1. Ba4AgBi3O12 (#229): DFT (r2SCAN) (remark: has imaginary modes; may be too low, without LO-TO splitting) largest phonon frequency in the Brillouin zone 614 cm⁻¹
2. Sr2PtTiO6 (#14): DFT (r2SCAN) largest phonon frequency in the Brillouin zone 808 cm⁻¹, mean phonon frequency 325 cm⁻¹, Debye temperature θD from the average phonon frequency 623 K, maximum phonon gap 101 cm⁻¹, ZPE 60.4 meV/atom, specific heat cv at 298 K 0.386 J/(g K)
3. γ-ZrH (P42/mmc): DFT (r2SCAN) largest phonon frequency in the Brillouin zone 1330 cm⁻¹, mean phonon frequency 690 cm⁻¹, Debye temperature θD from the average phonon frequency 1323 K, maximum phonon gap 884 cm⁻¹, ZPE 128.3 meV/atom, specific heat cv at 298 K 0.284 J/(g K)
4. η-Ti4Cu2O: DFT (r2SCAN) largest phonon frequency in the Brillouin zone 460 cm⁻¹, mean phonon frequency 245 cm⁻¹, Debye temperature θD from the average phonon frequency 471 K, maximum phonon gap 95 cm⁻¹, ZPE 45.6 meV/atom, specific heat cv at 298 K 0.459 J/(g K)
5. BaFeRhO6 (#149): r2SCAN+U largest phonon frequency in the Brillouin zone 660 cm⁻¹, mean phonon frequency 353 cm⁻¹, Debye temperature θD from the average phonon frequency 678 K, maximum phonon gap 56 cm⁻¹, ZPE 65.7 meV/atom, specific heat cv at 298 K 0.437 J/(g K)
6. BaIn2Se2S2 (#66): r2SCAN+rVV10 largest phonon frequency in the Brillouin zone 342 cm⁻¹, mean phonon frequency 151 cm⁻¹, Debye temperature θD from the average phonon frequency 289 K, maximum phonon gap 31 cm⁻¹, ZPE 28.0 meV/atom, specific heat cv at 298 K 0.280 J/(g K)
7. FrY3F10 (#225): DFT (r2SCAN) largest phonon frequency in the Brillouin zone 514 cm⁻¹, highest LO phonon frequency at Γ 514 cm⁻¹, mean phonon frequency 244 cm⁻¹, Debye temperature θD from the average phonon frequency 469 K, maximum phonon gap 41 cm⁻¹, ZPE 45.5 meV/atom
8. Ba2Cu2HfS5 (#12): DFT (r2SCAN) largest phonon frequency in the Brillouin zone 339 cm⁻¹, highest LO phonon frequency at Γ 337 cm⁻¹, mean phonon frequency 170 cm⁻¹, Debye temperature θD from the average phonon frequency 326 K, maximum phonon gap 9 cm⁻¹, ZPE 31.6 meV/atom
9. KDyS2 (#166): r2SCAN+rVV10 largest phonon frequency in the Brillouin zone 304 cm⁻¹, highest LO phonon frequency at Γ 304 cm⁻¹, mean phonon frequency 173 cm⁻¹, Debye temperature θD from the average phonon frequency 332 K, maximum phonon gap 0 cm⁻¹, ZPE 32.2 meV/atom
10. Ta2Se (#129): r2SCAN+rVV10 largest phonon frequency in the Brillouin zone 217 cm⁻¹, mean phonon frequency 145 cm⁻¹, Debye temperature θD from the average phonon frequency 279 K, maximum phonon gap 0 cm⁻¹, ZPE 27.0 meV/atom, specific heat cv at 298 K 0.162 J/(g K) [measured: Debye temperature 271 K (layered tetragonal, tP6, ceramic, calorimetric, heat capacity)]